Simulation summary

## scandium metaphosphate (Cc)
DFT-r2SCAN results
pressure coefficient dω/dp of the highest optical phonon: 3.8 cm-1/GPa
mode gamma of the highest-energy phonon: 0.13
bulk modulus (K): 46 GPa

## orthorhombic lanthanum rhodium oxide
DFT-r2SCAN results
pressure coefficient dω/dp of the highest optical phonon: 6.7 cm-1/GPa
mode gamma of the highest-energy phonon: 2.11
minimum mode Grüneisen parameter for frequencies at or above 50 cm-1: -0.91
bulk modulus (K): 191 GPa

## 3C-carborundum
DFT-r2SCAN results
pressure coefficient dω/dp of the highest optical phonon: 4.0 cm-1/GPa
mode gamma of the highest-energy phonon: 1.13
minimum mode Grüneisen parameter for frequencies at or above 50 cm-1: 1.13
bulk modulus (K): 227 GPa
experimental value: bulk modulus 220 GPa (β)

## rock-salt VN (Fm-3m)
DFT-r2SCAN results
remark: In frozen waves, with the same functional and other k-points, the mode nearest to the one at 429 cm⁻¹ lies at 456, so that frequency is doubtful
pressure coefficient dω/dp of the highest optical phonon: 3.2 cm-1/GPa
mode gamma of the highest-energy phonon: 1.98
minimum mode Grüneisen parameter for frequencies at or above 50 cm-1: 1.98
bulk modulus (K): 270 GPa
experimental value: VN (Fm-3m): bulk modulus 267.7 GPa (film, from elastic constants measured by line-focus acoustic microscopy)

## Cu₂MgSiSe₃S (Cm)
DFT-r2SCAN results
pressure coefficient dω/dp of the highest optical phonon: 8.0 cm-1/GPa
mode gamma of the highest-energy phonon: 1.21
minimum mode Grüneisen parameter for frequencies at or above 50 cm-1: -1.8
bulk modulus (K): 70 GPa

## Na3WO4F (Pnma)
DFT-r2SCAN results
pressure coefficient dω/dp of the highest optical phonon: 6.6 cm-1/GPa
mode gamma of the highest-energy phonon: 0.26
minimum mode Grüneisen parameter for frequencies at or above 50 cm-1: -3.7
bulk modulus (K): 37 GPa

## La₂Cu₂O₅ (Pbam)
DFT-r2SCAN results
pressure coefficient dω/dp of the highest optical phonon: 6.7 cm-1/GPa
mode gamma of the highest-energy phonon: 1.54
minimum mode Grüneisen parameter for frequencies at or above 50 cm-1: 0.46
bulk modulus (K): 135 GPa

## TiNbN₂ (P4/mmm)
DFT-r2SCAN results
pressure coefficient dω/dp of the highest optical phonon: 3.7 cm-1/GPa
mode gamma of the highest-energy phonon: 2.13
minimum mode Grüneisen parameter for frequencies at or above 50 cm-1: 1.23
bulk modulus (K): 310 GPa